## LiCuP3O9 (P212121, 56 atoms per cell, diffraction)
Experimental results
volume of the unit cell: 614.4 Å³

## SrAu5 (P6/mmm, 6 atoms per cell, diffraction)
Experimental results
volume of the unit cell: 126.6 Å³

## NdSb (B1, Fm-3m, Z = 4)
Experimental results
volume of the unit cell: 252.6 Å³

## Pb2CuCl2(OH)4 (diaboleite, P4mm, 13 atoms per cell)
Experimental results
volume of the unit cell: 189.3 Å³

## BaNaGaSe3 (Pnma, 48 atoms per cell, 296 K, diffraction)
Experimental results
volume of the unit cell: 1348 Å³

## C18H18N8NiO2 (P-1, Z = 1, 298 K, diffraction)
Experimental results
volume of the unit cell: 493.7 Å³

## YbPdSb (F-43m, 12 atoms per cell, X-ray diffraction)
Experimental results
volume of the unit cell: 269.1 Å³

## CdS (wurtzite, P63mc, Z = 2, 298 K, X-ray diffraction)
Experimental results
volume of the unit cell: 99.41 Å³

## Ag2C2O3N5H8S2Cl (P-1, 46 atoms per cell, 173 K, diffraction)
Experimental results
volume of the unit cell: 562.8 Å³

## Mo3Sb7 (cubic Ir3Ge7-type, Im-3m, 40 atoms per cell, single crystal, X-ray diffraction)
Experimental results
volume of the unit cell: 873.4 Å³

## Sm2TeO2 (I4/mmm, Z = 2, diffraction)
Experimental results
volume of the unit cell: 202.3 Å³

## Li2In2GeSe6 (Cc, 44 atoms per cell, 296 K, diffraction)
Experimental results
volume of the unit cell: 1130 Å³

## LiVO2 (high-pressure form, cubic, Fd-3m, Z = 16, single crystal, X-ray diffraction)
Experimental results
volume of the unit cell: 556.8 Å³

## YbMnO3 (orthorhombic perovskite, Pnma, 20 atoms per cell, powder, Pbnm setting)
Experimental results
volume of the unit cell: 221.3 Å³

## Ba3Mn2O8 (R-3m, hexagonal axes, 39 atoms per cell, 295 K, diffraction)
Experimental results
volume of the unit cell: 605.6 Å³

## K2PdBr4 (P4/mmm, 7 atoms per cell, X-ray diffraction)
Experimental results
volume of the unit cell: 236.5 Å³

## CoGe1.5S1.5 (alloy, rhombohedral, R-3, hexagonal axes, 96 atoms per cell)
Experimental results
volume of the unit cell: 1549 Å³

## Nb12O29 (Cmcm, 164 atoms per cell, diffraction)
Experimental results
volume of the unit cell: 2296 Å³

## MnCN10H6 (P21/c, Z = 4, 290 K, diffraction)
Experimental results
volume of the unit cell: 819.1 Å³

## C5H9O3NS (P212121, Z = 4, 298 K, diffraction)
Experimental results
volume of the unit cell: 741.8 Å³

## RbB3O5 (P212121, Z = 4, diffraction)
Experimental results
volume of the unit cell: 459.1 Å³

## MnFe2O4 (spinel, Fd-3m, Z = 8, fired 1400 °C in air, water quenched)
Experimental results
volume of the unit cell: 617.8 Å³

## NbSe2 (P-6m2, Z = 4, diffraction)
Experimental results
volume of the unit cell: 266.9 Å³

## PH4I (PbO type, P4/nmm, 12 atoms per cell)
Experimental results
volume of the unit cell: 187.1 Å³

## KHF2 (tetragonal, I4/mcm, 16 atoms per cell)
Experimental results
volume of the unit cell: 220.2 Å³

## KBaYSi2O7 (P21/c, 48 atoms per cell, diffraction)
Experimental results
volume of the unit cell: 708.3 Å³

## SrHg3 (Ni3Sn type, P63/mmc, Z = 2)
Experimental results
volume of the unit cell: 210.9 Å³

## Ta5Ge3 (D8_8, P63/mcm, Z = 2)
Experimental results
volume of the unit cell: 262.1 Å³

## LiH (rock-salt, Fm-3m, Z = 4, single crystal, 298 K, 7LiH isotopic composition, x-ray diffraction)
Experimental results
volume of the unit cell: 68.06 Å³

## TbFe4P12 (filled skutterudite, Im-3, Z = 2)
Experimental results
volume of the unit cell: 473.2 Å³

## Tl3PdBr5 (Pbca, 72 atoms per cell, 293 K, diffraction)
Experimental results
volume of the unit cell: 2275 Å³

## NiNb3 (L1_2, Pm-3m, 4 atoms per cell, metastable phase)
Experimental results
volume of the unit cell: 69.43 Å³